First-principles data

With PET-OMat-S (machine-learned potential), we obtain for Mo2ZrCN2 (P3m1) (remark: without LO-TO splitting) an ω_max(Γ) of 631 cm-1.

With PET-MAD-S 1.6+D3(BJ) (machine-learned potential), we obtain for ordered In0.5Al0.5P (P3m1, no. 156) (remark: without LO-TO splitting) an ω_max(Γ) of 416 cm-1.

With LDA, we obtain for ordered InP0.75As0.25 (I-42m, no. 121) (remark: without LO-TO splitting) an ω_max(Γ) of 335 cm-1.

With HSE06, we obtain for Y(SeO3)F (P21/m, no. 11) (remark: without LO-TO splitting) an ω_max(Γ) of 893 cm-1.

Calculations on NaAlS2 (I4/mcm, no. 140) with r²SCAN+rVV10 (remark: without LO-TO splitting) yield an ω_max(Γ) of 503 cm-1.

With r2SCAN, we obtain for W3Nb2 (R-3m, no. 166) (remark: without LO-TO splitting) an ω_max(Γ) of 248 cm-1.

Calculations on RuIrSi2 (P4/mmm, no. 123) with PET-OMat-S (machine-learned potential) (remark: without LO-TO splitting) yield an ω_max(Γ) of 388 cm-1.

With Stillinger-Weber (force field), we obtain for Hg4SeTe3 (P-4m2) (remark: without LO-TO splitting) an ω_max(Γ) of 201 cm-1.

With PBE+D3(BJ), we obtain for cuprite cuprous oxide (remark: without LO-TO splitting) an ω_max(Γ) of 639 cm-1. Measurements on it find a highest zone-centre phonon of 79 meV (Γ4- (Γ15-) mode).

Calculations on rocksalt scandium monosulfide (Fm-3m, no. 225) with MACE-MPA-0 (machine-learned potential) (remark: without LO-TO splitting) yield an ω_max(Γ) of 283 cm-1.

Calculations on YAu2 (I4/mmm, no. 139) (in the unit cell of ScAu2) with LDA (remark: without LO-TO splitting) yield an ω_max(Γ) of 223 cm-1.

Calculations on ScCuS2 (P3m1, no. 156) (+1.6% uniaxial deformation along [0001]) with PBEsol (remark: without LO-TO splitting) yield an ω_max(Γ) of 366 cm-1.

With PBEsol, we obtain for tetragonal palladium oxide (P42/mmc, no. 131) (at a pressure of 5 GPa) (remark: without LO-TO splitting) an ω_max(Γ) of 628 cm-1. Experimentally, PdO (P42/mmc) at ambient pressure has a highest zone-centre phonon of 651 cm⁻¹ (single crystal, polarized Raman scattering).

Calculations on CaGaSiH (P3m1) with PBEsol (remark: without LO-TO splitting) yield an ω_max(Γ) of 1154 cm-1.

Calculations on MoRu2Al (Fm-3m) with LDA (remark: without LO-TO splitting) yield an ω_max(Γ) of 322 cm-1.

Calculations on wurtzite aluminum nitride (+1.5% uniaxial deformation along [1-100]) with PBEsol (remark: without LO-TO splitting) yield an ω_max(Γ) of 711 cm-1. Experimentally, AlN (F-43m) has a highest zone-centre phonon of 646 cm⁻¹ (film, infrared spectroscopic ellipsometry).

With PBEsol, we obtain for PbZnSe2 (P-4m2, no. 115) (remark: without LO-TO splitting) an ω_max(Γ) of 180 cm-1.

With PET-OMAD-S (machine-learned potential), we obtain for dibarium silicide (Ba2Si) (Pnma, no. 62) (remark: without LO-TO splitting) an ω_max(Γ) of 216 cm-1.

Calculations on perovskite sodium zinc fluoride with r2SCAN (remark: without LO-TO splitting) yield an ω_max(Γ) of 509 cm-1.

Calculations on ZrSiC2 (R3m, no. 160) (at a pressure of 10 GPa) with PBEsol (remark: without LO-TO splitting) yield an ω_max(Γ) of 815 cm-1.

Calculations on MgGeN2 (R-3m) with PET-OMAD-S (machine-learned potential) (remark: without LO-TO splitting) yield an ω_max(Γ) of 674 cm-1.

Calculations on trititanium aluminide (Ti3Al) (P63/mmc, no. 194) (at a pressure of 4.5 GPa) with PBEsol (remark: without LO-TO splitting) yield an ω_max(Γ) of 342 cm-1.

Calculations on antifluorite magnesium stannide (at a pressure of 2 GPa) with revPBE (remark: without LO-TO splitting) yield an ω_max(Γ) of 243 cm-1. In experiments on Mg2Sn (antifluorite, Fm-3m) at ambient pressure, the highest zone-centre phonon is 221 cm⁻¹ (ceramic, 300 K, Raman spectroscopy).

Calculations on SrGa2Se4 (I422) with r²SCAN+rVV10 (remark: without LO-TO splitting) yield an ω_max(Γ) of 292 cm-1.